Simulation summary

r2SCAN gives Er3 Fe1 Si3 in C2/m, No. 12 a largest spin moment within a sphere without 4f moments of 2.27 μB.
HSE06 predicts that a (010)-oriented surface of La1 Ni2 Zn5 in Immm, No. 71 (3.6 Å film) has a theoretical band gap of 0.00 eV.
optB88-vdW predicts that Ag4 Au5 Sb1 in P3m1, No. 156 (at 8 GPa) has a density of states within about 0.2 eV of the Fermi level of 0.257 states/eV per atom.
r2SCAN gives Cd3 Zr1 in Pm-3m, No. 221 a plasma frequency of 3.52 eV, a rms Fermi velocity of 3.54 ×10⁵ m/s and a resistivity times mean free path of 16.2 ×10⁻¹⁶ Ω m².
r²SCAN+U gives Co1 F6 Ni1 Zn1 in P-31c, No. 163 an energy above hull of 36 meV/atom and a density of 4.90 g/cm³.
PET-OMat-S (machine-learned potential) gives A15 Nb3Sn in Pm-3n, No. 223 an energy of formation of -0.18 eV/atom. Experiment gives NbSn0.3333 (alloy, Pm-3n) a formation enthalpy of -0.1678 eV/atom (298 K, Knudsen effusion mass spectrometry at high temperature).
r2SCAN gives Al1 Ga1 Mg1 in I41/amd, No. 141 (elements: metals) an energy of the cheapest swap of two unlike atoms of 0.18 eV.
PET-MAD-S 1.6 (machine-learned potential) gives Ba2 Bi1 Ca2 Cu4 Sb3 in Cm, No. 8 (remark: without LO-TO splitting) a top optical phonon of 186 cm-1.
r²SCAN+rVV10 gives Al1 Bi1 S1 in C2/m, No. 12 a width of hyperbolic range of 2.38 eV and a mean interband ε2 from 800 to 2500 nm of 0.96.
r2SCAN gives UAsSe in P4/nmm an absorption of a small sphere in water (400 to 700 nm) of 18 μm²/μm³ and an absorption of a small sphere in water (700 to 1350 nm) of 5.3 μm²/μm³.
r2SCAN gives Nb1 O4 Rh1 in P2/c, No. 13 an elastic constant (C11) of 252 GPa, an elastic constant (C12) of 198 GPa, an elastic constant (C13) of 183 GPa, an elastic constant (C22) of 343 GPa, an elastic constant (C23) of 180 GPa and an elastic constant (C33) of 392 GPa.
r2SCAN predicts that Ba2Au7In in P-4m2 has a states at the Fermi level per eV per atom of its element (Ba 5d) of 0.42, a states at the Fermi level per eV per atom of its element (Au 5d) of 0.090, a states at the Fermi level per eV per atom of its element (In 5s) of 0.096 and a states at the Fermi level per eV per atom of its element (In 5p) of 0.74.